DFT results

According to DFT (r2SCAN), SrHfS2 [P63/mmc] has an elastic shear modulus of 57 GPa and an elastic modulus (E) of 142 GPa. According to DFT (r2SCAN), AlFeTb3S7 [P63] (temp. 300 K) has a median phonon MFP for thermal transport of 11 nm, a median phonon group velocity (heat-carrying modes) of 2.3 km s⁻¹ and a thermal-conductivity-weighted median phonon lifetime of 4.0 ps. At the DFT (r2SCAN) level, In5NiCo4 [P4/mmm] shows a net magnetic moment μ of 0.00 μB per atom. According to r2SCAN+rVV10, C16H20MnN8O6 [P-1] has an E_form of -0.28 eV per atom. At the HSE06 + SOC level, holes in Zn4TeSe3 [P-43m] shows a thermoelectric power at 300 K and a carrier density of 1e+18 cm⁻³ of 481 uV/K, a thermoelectric power at 300 K and a carrier density of 1e+19 cm⁻³ of 286 uV/K, a thermoelectric power at 300 K and a carrier density of 1e+20 cm⁻³ of 117 uV/K and a thermoelectric power at 300 K and a carrier density of 1e+21 cm⁻³ of 36 uV/K. At the DFT (r2SCAN) level, ZrNi6Si4 [P-6m2] (remark: metallic, and in good metals electrons carry most of the heat) shows an electronic thermal conductivity κ_e at 300 K estimated using the Wiedemann-Franz law of 16 W m-1 K-1, a Pugh's ratio B/G of 2.40, a compressional wave velocity of 6.75 km s⁻¹, a transverse sound velocity of 3.49 km s⁻¹, a mean acoustic wave velocity of 3.91 km s⁻¹, a Debye temperature θ_D of 508 K and a lower limit of lattice thermal conductivity of 1.5 W m-1 K-1. According to r2SCAN with HSE06 band edges, an O vacancy defect (VO) in ordered Ga1.75Al0.25O3 [P-1] (Wyckoff 2i, at 0.45 0.22 0.44 in direct coordinates) (remark: further charges may be stable) has a PL band width W(300 K) for hole capture by the 0 state of 0.69 eV. At the hybrid DFT (HSE06) level, GaAgZr2 [Pmm2] shows a calculated energy band gap of 0.00 eV. According to hybrid DFT (HSE06), PuCe2S6 [Immm] has a calculated energy band gap of 1.36 eV. At the DFT (r2SCAN) level, YF3 [P63cm] shows an atomic volume of 11.5 A^3/atom. When YF3 (Pnma) is measured, the volume is 11.95 Å³/atom (diffraction). According to DFT (r2SCAN), Pd3CuZn [Cmcm] has a mean Pd Bader volume of 15.8 Å^3, a mean Cu Bader volume of 10.9 Å^3 and a mean Zn Bader volume of 10.7 Å^3. According to DFT (r2SCAN), Al20V2Ce [Fd-3m] has an optical dielectric constant (real part, 633 nm) of -14 and an ε″(633 nm) of 24.